DFT results

At the PET-OMAD-S+D3(BJ) (machine-learned potential) level, BrI₂Sc (space group C2/m, monoclinic) shows a lowest zone-center optical phonon frequency (negative if imaginary) of 40.19 cm^-1. According to r²SCAN, AlCuIrNi (space group F4̄3m, cubic) has a lowest zone-center optical phonon frequency (negative if imaginary) of 174.6 cm^-1. At the GGA-PBEsol level, Zr2NbCo2 (space group Immm) shows a lowest zone-center optical phonon frequency (negative if imaginary) of 117.9 cm^-1. According to SevenNet-l3i5 (machine-learned potential), CdMgO₃Zn (space group P3̄m1, trigonal) has a lowest zone-center optical phonon frequency (negative if imaginary) of 53.26 cm^-1. According to GGA-PBEsol, BiKS₂ (space group P3̄m1, trigonal) has a lowest zone-center optical phonon frequency (negative if imaginary) of 61.29 cm^-1, a mean clamped-ion dielectric constant of 7.775, a long-wavelength refractive index n_∞ averaged over polarisation directions of 2.788 and a signed birefringence (n_ε − n_ω) of -0.844. At the PET-OMat-S (machine-learned potential) level, BiDy₄Ni₄Sb₃ (space group P4̄3m, cubic) shows a lowest zone-center optical phonon frequency (negative if imaginary) of 76.51 cm^-1. According to r²SCAN, CCdN₂ (space group R3̄m, rhombohedral) (strained +3.6% in shear between [112̄0] and [11̄00]) has a lowest zone-center optical phonon frequency (negative if imaginary) of 183.6 cm^-1, a mean clamped-ion dielectric constant of 4.145 and a long-wavelength refractive index n_∞ averaged over polarisation directions of 2.036. At the r²SCAN level, InAlP2 (space group P-4m2) (+3% biaxial strain in the (100) plane, other dimensions held) shows a lowest zone-center optical phonon frequency (negative if imaginary) of 66.33 cm^-1, a mean clamped-ion dielectric constant of 8.666 and a long-wavelength refractive index n_∞ averaged over polarisation directions of 2.944. Measurements on InAlP2 (alloy, F-43m) find a refractive index of 2.9251 (film, at 1735.21 nm, spectroscopic ellipsometry at 1.735 µm). According to r²SCAN+D3(BJ), Sb₂Se₅Sn (space group P1, triclinic) ((001)-plane biaxial strain: -1.6%) has a lowest zone-center optical phonon frequency (negative if imaginary) of 37.49 cm^-1. At the GGA-PBEsol level, Bi2CrAlO6 (space group R3) (on the lattice of Bi2CrGaO6) shows a lowest zone-center optical phonon frequency (negative if imaginary) of 76.58 cm^-1. At the PET-OMat-S (machine-learned potential) level, In4Al2AsSb5 (space group P3m1) (+1% biaxial strain in the (0001) plane) shows a lowest zone-center optical phonon frequency (negative if imaginary) of 22.39 cm^-1. At the r²SCAN level, FrRbAg2Te2 (space group P-3m1) (on the lattice of FrKAg2Te2) shows a lowest zone-center optical phonon frequency (negative if imaginary) of 39.85 cm^-1.